First-principles data

Hg₂Zn₂SSe₃ (R3m, No. 160) by r2SCAN => cell volume per atom 25.1 A^3/atom
KLiSe₂ (I4̄2d, No. 122) by r²SCAN+rVV10 => cell volume per atom 28.1 A^3/atom
SrGaSb (Pnma, No. 62) by r²SCAN+rVV10 => cell volume per atom 30.2 A^3/atom
RuPtCoNi₅ (P4/mmm, No. 123) by PBEsol => cell volume per atom 11.4 A^3/atom
Li₄Co₃Mn(PO₄)₄ (Pm, No. 6) by r²SCAN+U => cell volume per atom 10.3 A^3/atom
Mg3PbSe2Te2 (Fmm2) by PET-OMat-S (machine-learned potential) => cell volume per atom 33.4 A^3/atom
Al₂AsP (P6̄m2, No. 187), 1/1 SL by PET-MAD-S 1.6 (machine-learned potential) => cell volume per atom 17.1 A^3/atom
Y₆Rh₂In (Immm, No. 71) by r2SCAN => cell volume per atom 26.3 A^3/atom
cadmium monosulfide (P6₃mc, No. 186) by r²SCAN+rVV10 => cell volume per atom 25.0 A^3/atom [experiment: CdS (F-43m): volume 24.81 Å³/atom (diffraction)]
SrPb₂UO₈ (Cmmm, No. 65) by r2SCAN => cell volume per atom 15.4 A^3/atom
Mn₁₄FeSn (Amm2, No. 38) by SevenNet-0 (machine-learned potential) => cell volume per atom 11.4 A^3/atom
YAgTa₂Te₆ (P1̄, No. 2) by r²SCAN+rVV10 => cell volume per atom 28.3 A^3/atom